According to DFT (r2SCAN), Ta4Zn5 (space group I4/mmm) has a resistivity × MFP, worst axis of 25.5 ×10⁻¹⁶ Ω m².
At the DFT (r2SCAN) level, Hf3MnCo2 (space group P4/mmm, No. 123) shows a zz component of the Mn electric-field-gradient tensor in its principal axis system of 2.02 ×10²¹ V/m², a quadrupole asymmetry parameter for manganese of 0.00, a Mn quadrupolar coupling magnitude of 16.1 MHz, a frequency of the uppermost Mn NQR line of 4.82 MHz, a zz component of the Co electric-field-gradient tensor in its principal axis system of -1.31 ×10²¹ V/m² and a quadrupole asymmetry parameter for cobalt of 0.00.
According to r²SCAN with HSE06 band edges, a ZrSi contact on Si (001), with interfacial Be (remark: this method failed its lab check) has an n-type barrier height of 0.41 eV and a p-type barrier height of 0.71 eV.
At the DFT (r2SCAN) level, Y6GaSe3S2 (space group C2/m, No. 12) shows an elastic constant C11 of 143 GPa, an elastic constant C12 of 40.1 GPa, an elastic constant C13 of 55.8 GPa, an elastic constant C22 of 142 GPa, an elastic constant C23 of 55.9 GPa and an elastic constant C33 of 127 GPa.
At the HSE06 + SOC level, holes in IrPTe (space group Pbca) shows a Seebeck coefficient at 300 K and a carrier concentration of 1e+18 cm⁻³ of 577 μV K⁻¹, a Seebeck coefficient at 300 K and a carrier concentration of 1e+19 cm⁻³ of 380 μV K⁻¹, a Seebeck coefficient at 300 K and a carrier concentration of 1e+20 cm⁻³ of 191 μV K⁻¹ and a Seebeck coefficient at 300 K and a carrier concentration of 1e+21 cm⁻³ of 51 μV K⁻¹.
According to DFT (r2SCAN), Nb2IrSi2 (space group C2/m, No. 12) has a B_0 of 225 GPa.
At the DFT (r2SCAN) level, NbCuSi (space group P4/nmm, No. 129) shows a B_0 of 195 GPa.
According to PET-OMAD-S (machine-learned potential), CdIn2SnAs3P (space group P1) has a B_0 of 54 GPa.
According to r²SCAN+rVV10, PtVSe4 (space group Cm, No. 8) has an effective electron mass at 2° to the c direction of 0.51 m₀, an electron effective mass along b of 0.85 m₀ and an effective electron mass at 2° to the a* axis of 7.7 m₀.
At the DFT (r2SCAN) level, Pd2PtAg (space group R3m, No. 160) shows a T_Curie of 102 K, a mean-field ordering temperature of 154 K, a paramagnetic Curie temperature θ_p of 154 K and an energy span of the magnon dispersion of 491 meV.
At the DD-PBE0 level, La2HfZrO7 (space group Cm, No. 8) (external pressure of 5 GPa) shows a calculated band gap E_g of 4.76 eV.
According to DFT (r2SCAN), ZrTa2Nb3 (space group P4/mmm, No. 123) has a shear modulus μ of 38.2 GPa, a modulus of elasticity in tension of 106 GPa, a Poisson's ratio (μ) of 0.39, a ρ_calc of 10.8 g/cc, a bulk modulus under hydrostatic loading of 155 GPa and a universal anisotropy factor A_U of 0.28.
At the r²SCAN+rVV10 level, Y4SnTe3 (space group Cmmm, No. 65) shows an Y 4d orbital occupancy per atom of 2.1, an occupied Y 4d band center relative to the Fermi level of -3.16 eV, a Sn 5s orbital occupancy per atom of 1.3, an occupied Sn 5s band center relative to the Fermi level of -7.75 eV, a Sn 5p orbital occupancy per atom of 3.3 and an occupied Sn 5p band center relative to the Fermi level of -2.05 eV.
According to DFT (r2SCAN), Co5NiCu (space group I4mm, No. 107) has an atomic volume of 10.9 Å^3/atom.
At the DFT (r2SCAN) level, Ti2TaW6 (space group C2/m, No. 12) shows a Ta quadrupolar coupling magnitude of 818 MHz and a frequency of the uppermost Ta NQR line of 171 MHz.
According to evGW0@r²SCAN, AgCNS (space group C2/c) (+2.25% shear strain between [100] and [010]) has a calculated band gap E_g of 3.90 eV. When AgCNS (C2/c) is measured, the band gap is 3.4 eV (powder, nanostructure, diffuse reflectance).
According to DFT (r2SCAN), Fr3Mn2Cl8 (space group C2/m) has a mean-field ordering temperature of 75 K and a paramagnetic Curie temperature θ_p of 75 K.
At the DFT (r2SCAN) level, Y2MgSe3 (space group I4/mmm) shows an intraband plasma frequency of 3.71 eV, a Fermi velocity v_F (rms) of 6.60 ×10⁵ m/s, an electrical resistivity times electron MFP of 24.6 ×10⁻¹⁶ Ω m², a minimum plasma energy ħω_p of 0.85 eV, a plasma frequency along the direction where it is highest of 4.50 eV and a ρλ product along the best axis of 16.8 ×10⁻¹⁶ Ω m².
According to DFT (r2SCAN), SrB2S4 (space group P2_1/c, No. 14) has a frequency-pressure slope of the highest phonon mode of 7.2 cm-1/GPa, a mode Grüneisen parameter γ(ω_max) of 0.45, a minimum of −∂ln ω_i/∂ln V over modes with ω_i ≥ 50 cm-1 of 0.09 and a bulk modulus (K) of 49 GPa.
At the BEEF-vdW level, V2OF4 (space group P-1, No. 2) shows a largest local magnetic moment (spin contribution) of 1.960 μ_B.
At the DFT (r2SCAN) level, YFeRh4Ga2 (space group P4/mmm, No. 123) shows an imaginary part of the interband dielectric function at 3 eV of 21 and an imaginary part of the interband dielectric function at 5 eV of 6.7.
According to DFT (r2SCAN), AgZn2GaO4 (space group I-42m, No. 121) has a longitudinal e_max of 0.74 C m⁻², an effective d_33 along the optimum direction of 9.5 pC/N, a maximum shear piezoelectric coefficient d of 18.0 pC/N, a hydrostatic charge coefficient d_h (absolute value) of 0.0 pC/N, a piezoelectric voltage constant g_33 maximized over crystal orientation of 97.0 mV m/N and a highest electromechanical coupling constant K² (thickness mode) of 3.1 %.
According to HSE06+D3, InVO4 (space group Cmcm) has a formation energy of -2.09 eV atom⁻¹.
At the r²SCAN+U+rVV10 level, SnV2O5 (space group P6_3/mmc, No. 194) shows an atomic volume of 11.1 Å^3/atom.